LaNiGe (P4/nmm), on the lattice of LaRuGe by DFT (r2SCAN) → calculated E$_g$ 0.00 eV
In$_5$AgS$_8$ (#216) by DFT (LDA) → density of electronic states g(E) within roughly 0.4 eV on either side of the Fermi level 0.268 states/eV per atom
AsTeS$_3$ (#11) by DFT (LDA) → volumetric mass density 4.61 g/cm^3, formation energy with respect to competing phases 68 meV/atom, D(E$_F$) 0.22 per eV per atom
Ca$_3$Fe$_2$O$_5$Br$_2$ (#139) by WC → magnetic moment 0.66 μB per atom
ordered Mg$_{0.5}$Zn$_{0.5}$Se (#156), Li-for-Mg substitution by r²SCAN+rVV10 with HSE06 band edges (remark: further charges may be stable) → zero-phonon energy for electron capture at a centre of charge 0 2.22 eV, reorganisation energy λ for electron capture by a centre of charge 0 0.49 eV, mean phonon energy of the q → q − 1 electron-capture transition with q = 0 30 meV, Huang–Rhys factor (lower bound) for electron capture in the 0 charge state 16.2, classical activation energy for non-radiative electron capture by a centre of charge 0 1.52 eV, peak emission energy E$_{em}$ for electron capture at charge 0 (if radiative) 1.73 eV
AlNbO$_3$ (#189) by DFT (r2SCAN) → bulk modulus 206 GPa
Na2Y2HfS6 (C2/m) by DFT (r2SCAN) → principal component of the electric field gradient at the hafnium site -5.46 ×10²¹ V/m², asymmetry parameter η of the Hf EFG tensor 0.04, magnitude of the Hf quadrupole coupling constant 445 MHz, highest Hf NQR frequency 95.2 MHz
La$_{10}$S$_{19}$ (#86) by DFT (r2SCAN) → calculated E$_g$ 0.98 eV
BaAu$_2$SbSe$_4$ (#23) by r²SCAN+rVV10 → Ba 5d contribution to N(E$_F$) in states per eV per Ba atom 0.095, Au 5d contribution to N(E$_F$) in states per eV per Au atom 0.087, Sb 5s contribution to N(E$_F$) in states per eV per Sb atom 0.42, Sb 5p contribution to N(E$_F$) in states per eV per Sb atom 0.023, Se 4p contribution to N(E$_F$) in states per eV per Se atom 0.42
Pt8Li (I4/mmm), on the lattice of Pt8Cu by DFT (r2SCAN) → mean NN distance 2.705 Å, Li-site bond length averaged over the 12 nearest neighbours 2.723 Å
wurtzite zinc telluride, -3% biaxial strain in the (11-20) plane by PBEsol+D3 → calculated E$_g$ 1.32 eV; vs expt.: ZnTe (P63mc): band gap 2.3 eV (nanostructure, micro-photoluminescence of single nanowires at room temperature)
zircon-type scandium orthoarsenate (#141), vacancy on the Sc sublattice, in the growth that favours it most by r²SCAN with HSE06 band edges (remark: further charges may be stable) → formation energy at the VBM for charge state +1 5.90 eV, formation energy at the VBM for charge state 0 7.43 eV, formation energy at the VBM for charge state -1 8.58 eV, formation energy at the VBM for charge state -2 10.35 eV, formation energy at the VBM for charge state -3 12.36 eV